Task: estimate the r2SCAN + spin-orbit coupling result for NaTlCeS3 [P21/m].
Answer: valence spin splitting 0.00 meV, valence spin splitting coefficient α 0.00 eV Å, conduction spin splitting 0.00 meV and conduction spin splitting coefficient α 0.00 eV Å

Q: What does r2SCAN+rVV10 give for NaLiSbAsO₆ [R3]?
A: The volume is 11.3 Å³ per atom.

Q: What does r2SCAN give for CoNi₄Rh₂Ir [P2/m]?
A: The elastic constant (C44) is 103 GPa, the elastic constant (C55) is 92.2 GPa, the elastic constant (C66) is 139 GPa, the elastic constant (C15) is -31.6 GPa, the elastic constant (C25) is 29.7 GPa and the elastic constant (C35) is -1.9 GPa.

Task: estimate the r2SCAN with HSE06 band edges result for a Hᵢ center in Sr₂InTaO₆ [C2/m] (remark: further charges may be stable).
Answer: transition level above valence band (+1/-1) 4.17 eV and transition level below conduction band (+1/-1) 1.55 eV

Q: What does r2SCAN+U give for K₂Fe(PO₄)₂ [P3̄]?
A: The mean electron effective mass is 13.00 electron masses.

Q: What does HSE06 give for Co₂FeV₃(PO₄)₆ [P1]?
A: The sizes of the largest moments within atomic spheres (Fe) is 4.05 μB, the sizes of the largest moments within atomic spheres (Co) is 2.71 μB and the sizes of the largest moments within atomic spheres (V) is 1.51 μB.

Q: What does r2SCAN+rVV10 give for OsTe₂Cl₁₂ [P1̄]?
A: The mean Bader basin volume (Os) is 13.6 Å³, the mean Bader basin volume (Te) is 19.0 Å³ and the mean Bader basin volume (Cl) is 29.0 Å³.

Q: What does PET-OMAD-S (machine-learned potential) give for AgAl [Pmma]?
A: The volume is 16.1 Å³ per atom.
In the lab, AgAl (R-3m) shows a volume of 17.18 Å³/atom (diffraction).

Q: What does r2SCAN+U+rVV10 give for TlCoVCl₆ [C2]?
A: The band centre from the valence band top (filled shells, V 3d) is -1.80 eV, the electrons per atom (filled shells, Cl 3p) is 5.5 and the band centre from the valence band top (filled shells, Cl 3p) is -2.50 eV.

Q: What does r2SCAN give for Hf₆C₄P [Cmcm]?
A: The states at Fermi level with spin-orbit coupling is 0.16 per eV per atom and the cohesive energy with spin-orbit coupling is 7.48 eV/atom.

Task: estimate the r2SCAN result for ThPd [Cmcm].
Answer: net magnetic moment 0.00 μB per atom

Task: estimate the r2SCAN+rVV10 shifted to the HSE06 gap result for SrBi₂S₄ [Cmcm].
Answer: refractive index at 589 nm (along a) 4.17, refractive index at 589 nm (along b) 3.67 and refractive index at 589 nm (along c) 3.54